Compound & Space group & System & Functional & Remark & Result & experiment \\
\hline
Dy6Mn23 & Fm-3m & - & r2SCAN & - & electron occupation of the 5d subshell per dysprosium atom 2.4; normalized first moment of the occupied Dy 5d projected density of states about E$_F$ -1.98 eV; electron occupation of the 3d subshell per manganese atom 5.6; normalized first moment of the occupied Mn 3d projected density of states about E$_F$ -3.06 eV & - \\
monoclinic CaZnGe$_2$ & P2$_1$/m & - & r2SCAN & - & Zn NQCC (absolute value) 9.99 MHz; highest Zn NQR frequency 2.80 MHz & - \\
tetragonal SrIrPdGaSn & P4/nmm & - & r2SCAN & - & C$_{abs}$/V of a small sphere in water (400–700 nm) 28 μm²/μm³; C$_{abs}$/V of a small sphere in water (700–1350 nm) 5.7 μm²/μm³ & - \\
Cu4TiTeS3 & Cm & - & HSE06 & - & V/N 19.3 Å³/atom & - \\
Ni3RhAs8 & P2/m & - & r2SCAN & - & minimum nickel–arsenic bond distance d$_{min}$ 2.35 Å; minimum rhodium–arsenic bond distance d$_{min}$ 2.43 Å & - \\
rhombohedral SrCa$_2$V$_2$O$_8$ & R$\bar{3}$ & - & r2SCAN & - & V/N 13.1 Å³/atom & - \\
Ta2NiS4 & P-3m1 & sheet, 2 layers & LDA & doubtful & cleavage energy 0.23 J/m2 & - \\
Pnma Sr$_3$GeO (010) covered by P6/mmm TaB$_2$ (10$\bar{1}$2) & - & - & r2SCAN+rVV10 & - & shortest distance across the interface 1.96 Å; interface dipole Δ 2.14 eV & - \\
Au2ZnAl & P4mm & - & r2SCAN & - & width of the photon-energy range with hyperbolic dispersion 0.00 eV; absorptive part ε$_2$ of the interband dielectric function averaged from 800 to 2500 nm 28 & - \\
monoclinic Sr$_3$La$_2$PuTe$_6$ & C2/m & - & r2SCAN+rVV10 & - & absolute value of the spin moment μ$_S$ at the Pu site (SOC included) 5.23 Bohr magnetons & - \\
MgSO4 & Cmcm & interstitial O & r2SCAN with HSE06 band edges & - & number of unpaired spins in charge state +1 1; number of unpaired spins in charge state 0 0.00; number of unpaired spins in charge state -2 0.00 & - \\
B2 MgY & - & - & RPA@r2SCAN & - & formation energy from the elements -0.17 eV/atom & formation enthalpy = -0.1306 eV/atom (powder) \\